IrSn2 [Fm-3m] by r2SCAN meta-GGA => volume 21.5 Å³/atom; vs experiment: volume = 21.22 Å³/atom (diffraction)
Mg5Zn [Amm2] by r2SCAN meta-GGA => interband ε2 (3 eV) 2.8, interband ε2 (5 eV) 0.55
Ba2RhPt [R3m] by r²SCAN+rVV10 => interband ε2 (3 eV) 8.7, interband ε2 (5 eV) 4.3
C12H7FO3 [P-1] by r²SCAN+rVV10 => energy above hull 268 meV/atom, cohesive energy 5.45 eV/atom, density 1.69 g/cm³
Cu2BeSnTe4 [I-4], conduction-band electrons by HSE06 + spin-orbit coupling => Seebeck coefficient at 300 K (doping 1e+18 per cm³) -421 μV/K, Seebeck coefficient at 300 K (doping 1e+19 per cm³) -232 μV/K, Seebeck coefficient at 300 K (doping 1e+20 per cm³) -86 μV/K, Seebeck coefficient at 300 K (doping 1e+21 per cm³) -27 μV/K
CoAuGe2 [R-3m] by r²SCAN + spin-orbit coupling => orbital moments (spins along c, Co) 0.042 μB
CrAlP [I4mm] by r2SCAN meta-GGA => electrons per atom (filled shells, Cr 3d) 5.6, band centre from the valence band top (filled shells, Cr 3d) -2.21 eV, electrons per atom (filled shells, Al 3p) 2.1, electrons per atom (filled shells, P 3p) 3.4, band centre from the valence band top (filled shells, P 3p) -5.38 eV
amorphous indium gallium tin oxide (Ga/(In+Ga+Sn) = 0.29, Sn/(In+Ga+Sn) = 0.08) by r²SCAN+rVV10 (remark: a learned potential made the glass) => Cahill-Pohl minimum thermal conductivity at 300 K 0.93 W/(m K), Cahill-Pohl minimum thermal conductivity at high temperature 1.0 W/(m K), longitudinal speed of sound 5.10 km/s, transverse speed of sound 2.57 km/s
α-quartz GeO2, neutral Ge monovacancy, Ge-rich by r2SCAN meta-GGA => change of net moment 0.0 μB
AgAlTeSe [I212121], holes by r²SCAN + spin-orbit coupling => highest power factor over relaxation time (with a coefficient of at least 100 microvolt per K, 300 K) 14 ×10¹⁰ W/(m K² s)
CdZn3O4 [Amm2] by DFT (PBEsol) (remark: without LO-TO splitting) => top optical phonon 570 cm-1
Y10In3As3 [P-62m] by r2SCAN meta-GGA => electrons per atom (filled shells, Y 4d) 2.0, band centre from the Fermi level (filled shells, Y 4d) -1.70 eV, electrons per atom (filled shells, In 5s) 1.2, band centre from the Fermi level (filled shells, In 5s) -5.68 eV, electrons per atom (filled shells, In 5p) 2.6, band centre from the Fermi level (filled shells, In 5p) -1.42 eV
VMnPd6 [P4/mmm], at 10 GPa by r2SCAN meta-GGA => net moment 0.64 μB/atom
BiI3/In2Se3-down vdW heterojunction by r²SCAN+rVV10 with HSE06 band edges (remark: this method failed a lab check: barrier for holes) => hole barrier from the lower sheet into the upper 1.310 eV
Ba5Au2In(001) surface [I4/mcm], terminated by half a plane of In, with 2 Ba beneath by r2SCAN meta-GGA => tensile surface stress averaged over directions 0.1 N/m
BaCuF6 [R-3m] by r2SCAN meta-GGA => width of hyperbolic range 0.11 eV, mean interband ε2 from 800 to 2500 nm 0.51
InAlPBi [Pmc21] by MS1 => volume 28.4 Å³/atom
Mg2Au3Bi(110) surface [P4/mmm], 4.7 Å film by r²SCAN+SOC (remark: doubtful) => work function 3.97 eV
Ti4SnC2Bi [P-6m2] by r2SCAN meta-GGA => mean Bader basin volume (Ti) 10.1 Å³, mean Bader basin volume (Sn) 26.8 Å³, mean Bader basin volume (C) 14.4 Å³, mean Bader basin volume (Bi) 27.7 Å³
V3PdN [Pm-3m] by r2SCAN meta-GGA => energy of formation -0.73 eV/atom
Mo3SnN [Pm-3m] by r2SCAN meta-GGA => states at the Fermi level per eV per atom of its element (Mo 4d) 0.82, states at the Fermi level per eV per atom of its element (Sn 5s) 0.002, states at the Fermi level per eV per atom of its element (Sn 5p) 0.045, states at the Fermi level per eV per atom of its element (N 2p) 0.027
Ba2AlSbO6 [Fm-3m] by r2SCAN meta-GGA => energy above hull 14 meV/atom, cohesive energy 5.43 eV/atom, density 6.81 g/cm³, formation energy with spin-orbit coupling -2.700 eV/atom
SmMg2Cu9 [P6_3/mmc] by r2SCAN meta-GGA => elastic constant (C11) 174 GPa, elastic constant (C12) 80.8 GPa, elastic constant (C13) 76.8 GPa, elastic constant (C33) 184 GPa, elastic constant (C44) 43.0 GPa
HfRuIrAl [F-43m] by DFT (PBEsol) (remark: doubtful: the gap is so narrow that the bands may be crossed or inverted) => computed band gap 0.02 eV